Simulation summary

In experiments on ZrSi (Cmcm), the volume is 17.49 Å³/atom (diffraction).
Q: What does r2SCAN meta-GGA give for zirconium monosilicide (#65)?
A: The volume is 18 Å³/atom.

Task: estimate the r2SCAN meta-GGA result for Bi6MoO12 (R-3).
Answer: shear modulus 27.5 GPa, Young's modulus 72.8 GPa, Poisson ratio 0.32, density 8.75 g/cm³, hydrostatic bulk modulus 67.0 GPa and universal anisotropy index 3.4

Q: What does SevenNet-l3i5 (machine-learned potential) give for CuCo4W (#216)?
A: The shear modulus (Hill average) is 126.2 GPa, the Young's modulus (Hill average) is 331.9 GPa, the elastic constant C11 is 434.4 GPa, the elastic constant C12 is 230.3 GPa, the elastic constant C44 is 145.6 GPa and the Poisson's ratio (Hill average) is 0.315.

Task: estimate the r2SCAN meta-GGA result for Ga4In9Sc11 (#65).
Answer: net magnetic moment 0.0 μB/atom